Simulation summary

* PdCu (R-3m): BLYP V/N 14.7 Å^3/atom [lab value: PdCu (Pm-3m): volume 13.34 Å³/atom (diffraction)]
* Pt2Al3 (P-3m1): PBEsol V/N 15.9 Å^3/atom
* LaIn2 (Fd-3m): r2SCAN V/N 27.3 Å^3/atom
* ordered Mg0.25Hg0.5Zn0.25Se (C2): PBEsol V/N 26.4 Å^3/atom